At the r²SCAN level, BaHgO2 (P6322) shows an average Bader volume per Ba atom of 26.0 Å³, an average Bader volume per Hg atom of 25.1 Å³ and an average Bader volume per O atom of 16.3 Å³.
At the r²SCAN+U+rVV10 level, Fe₂TlCsCl₈ (C2/m, no. 12) shows a Vzz(Cs) of -7.74 ×10²¹ V/m², a Cs quadrupolar asymmetry parameter ηQ of 0.76, an unsigned quadrupole coupling constant (QCC) of Cs of 0.642 MHz, a position of the highest-frequency peak in the cesium NQR spectrum of 0.129 MHz, a Vzz(Tl) of -9.93 ×10²¹ V/m² and a Tl quadrupolar asymmetry parameter ηQ of 0.43.
According to r²SCAN+U ΔSCF, scaled to measurement, Al₂Ca₂SiO₇ (Cc, no. 9) (remark: in a strongly distorted host) has an estimated lowest 4f→5d absorption energy of Ce³⁺ of 3.74 eV.
At the r²SCAN level, Ag₂SrP₄O₁₂ (P4/nbm, no. 125) (for T = 600 K) shows a phonon frequency below which 50% of the heat is carried for a grain size of 100 nm of 99 cm⁻¹ and a phonon frequency below which 90% of the heat is carried for a grain size of 100 nm of 774 cm⁻¹.
According to phonons at Γ and the response to a field (r²SCAN+rVV10), Sn4TeS3 (Pm) (temperature: 600, bands: hse06, carriers: electrons, doping: 19) has a static relative permittivity supplied to AMSET of 32.8 and an effective phonon energy for polar optical scattering of 24 meV.
According to r²SCAN with HSE06 band edges, C_Sb in Ca₃SbBO₃ (P6₃/mmc, no. 194) (growth conditions giving the lowest defect formation energy) has a formation energy at the VBM for charge state +2 of 4.32 eV, a formation energy at the VBM for charge state +1 of 4.34 eV, a formation energy at the VBM for charge state 0 of 5.06 eV and a formation energy at the VBM for charge state -1 of 6.39 eV.
According to r²SCAN+U, FeCsO₂ (Ima2, no. 46) has an E_form of -1.8 eV atom⁻¹.
At the r²SCAN level, Al₄PtRu₃ (R3̄m, no. 166) ((0001) in-plane biaxial strain of +1.5%, no out-of-plane cell relaxation) shows a strain energy of 9.415 meV/atom and an average in-plane normal stress (+ tensile, − compressive) of 7.420 GPa.
At the PET-OMat-S (machine-learned potential) level, Si (Ia3̄, no. 206) (ε_biax = +1% in the (110) plane) (remark: metallic, and in good metals electrons carry most of the heat; the lattice part leaves out scattering by electrons, so may be too high) shows a lowest Γ-point phonon frequency excluding acoustic modes (imaginary reported as negative) of 165.8 cm⁻¹, an average κL at room temperature of 27.11 W/m·K and an average lattice thermal conductivity of the isotopically pure crystal at room temperature of 27.81 W/m·K. When unstrained Si (Ia-3) is measured, the thermal conductivity is 20 W/(m K) (polycrystal, 300 K, measured total).
At the PBEsol+U level, RhCaSr₃O₆ (R3̄c, no. 167) (remark: without LO-TO splitting) shows an ω_max(Γ) of 582 cm⁻¹.
According to r²SCAN, ZrIrAl (Pnma) has an unsigned quadrupole coupling constant (QCC) of Al of 4.96 MHz and a position of the highest-frequency peak in the aluminum NQR spectrum of 1.41 MHz.
According to r²SCAN, Al₅Ag₅SrBa (Amm2, no. 38) has an electronic DOS at the Fermi energy of 0.35 per eV per atom.
At the r²SCAN level, Tl2Al2O(PO4)2 (P-1) shows an effective electron mass at 10° to the [110] direction of 1.1 m₀, an electron effective mass in a direction tilted 18 degrees from the a axis of 1.5 m₀ and an electron effective mass in a direction tilted 11 degrees from the perpendicular to the ab plane of 1.9 m₀.
At the r²SCAN+U shifted to the HSE06 gap level, PrVO3 (P21/c) shows a 589 nm index of refraction with vibration direction nearly normal to (001) of 2.23, a refractive index at 589 nm for light polarized at 9° to a of 2.35 and a b-axis refractive index at 589 nm of 2.37.
At the r²SCAN+U and HSE06 level, AgCuCr2O4 (P-6m2) (remark: signs depend on the cell's orientation) shows a piezoelectric coefficient e22 of 0.00 C m⁻².
At the r²SCAN+U+rVV10 shifted to the HSE06 gap level, Cr₃In₂F₈ (P1̄, no. 2) shows a RI at 589 nm (37° from the c axis) of 1.75, a refractive index at 589 nm for light polarized at 34° to a of 1.82 and a 589 nm refractive index along an indicatrix axis inclined at 3° to b of 2.34.
At the HSE level, the (101) surface of ordered Cd₀.₅Zn₀.₅Te (I4̄2d, no. 122) (top layer a half layer of Te, then Zn, from the bulk band edges) shows an E_vac − E_CBM of 4.3 eV.
According to r²SCAN+rVV10, Sn₇Ba₆S₂₀ (C2/c, no. 15) has a me* of 1.10 m₀.
According to r²SCAN, the (001) surface of URb₂O₄ (I4/mmm, no. 139) (top layer Rb, then O) has an average surface stress (fxx + fyy)/2 (positive in tension) of 0.1 N/m.
According to r²SCAN+rVV10, Bi3Te2Se2 (C2/m) has a Bi 6s partial density of states at the Fermi level per eV per Bi atom of 0.010, a Bi 6p partial density of states at the Fermi level per eV per Bi atom of 0.59, a Te 5s partial density of states at the Fermi level per eV per Te atom of 0.033, a Te 5p partial density of states at the Fermi level per eV per Te atom of 0.17 and a Se 4p partial density of states at the Fermi level per eV per Se atom of 0.12.
According to r²SCAN, ScZnGaSn (Pmmm) has a bulk elastic modulus of 77 GPa.
According to r²SCAN, PtFeZr₂Sb₂ (I4̄2d, no. 122) (remark: without LO-TO splitting) has an ω_max(Γ) of 249 cm⁻¹.
According to r²SCAN, NiPd₃Fe₂ (C2/m, no. 12) has a calculated band gap of 0.0 eV.
At the SG4 level, ordered Ga₂.₅Al₀.₅NP₂ (P3m1, no. 156) shows a lowest Γ-point phonon frequency excluding acoustic modes (imaginary reported as negative) of 47.40 cm⁻¹.